Computed values

## O5 P1 Tc1 (C2/c, monoclinic)
HSE06 results
maximum absolute site-projected moment within Tc spheres: 0.79 μ_B
maximum absolute site-projected moment within O spheres: 0.18 μ_B

## Mo1 O8 Pa1 Sc2 (Cmmm, orthorhombic)
HSE06 results
maximum absolute site-projected moment within Mo spheres: 0.50 μ_B

## Cl6 Cs1 Tl1 U1 (P-31c, trigonal)
HSE06 results
maximum absolute site-projected moment within U spheres: 1.88 μ_B

## knebelite (MnFeSiO4)
HSE06 results
maximum absolute site-projected moment within Mn spheres: 4.23 μ_B
maximum absolute site-projected moment within Fe spheres: 3.50 μ_B

## Cr1 F8 K2 (C2/m, monoclinic)
HSE06 results
maximum absolute site-projected moment within Cr spheres: 0.84 μ_B
maximum absolute site-projected moment within F spheres: 0.48 μ_B

## Ca2 Cu1 F2 O10 Te4 (P-1, triclinic)
HSE06 results
maximum absolute site-projected moment within Cu spheres: 0.74 μ_B

## K7 P4 Zr1 (Pmn2_1, orthorhombic)
HSE06 results
maximum absolute site-projected moment within P spheres: 0.20 μ_B

## Ba2 In1 Ir1 O6 (Fm-3m, cubic)
HSE06 results
maximum absolute site-projected moment within Ir spheres: 0.92 μ_B
maximum absolute site-projected moment within O spheres: 0.11 μ_B

## CaCrO3 (C2/c)
HSE06 results
maximum absolute site-projected moment within Cr spheres: 1.64 μ_B
lab value: CaCrO3 (Pnma): ordered moment 1.2 μB (for Cr, at a low temperature, by neutron diffraction, on a powder)

## Cl9 Cu2 K3 Mg1 (P-3m1, trigonal)
HSE06 results
maximum absolute site-projected moment within Cu spheres: 0.70 μ_B

## GaMoF6 (R-3)
HSE06 results
maximum absolute site-projected moment within Mo spheres: 1.78 μ_B

## Ag1 Br4 Se1 (C2/c, monoclinic)
HSE06 results
maximum absolute site-projected moment within Se spheres: 0.34 μ_B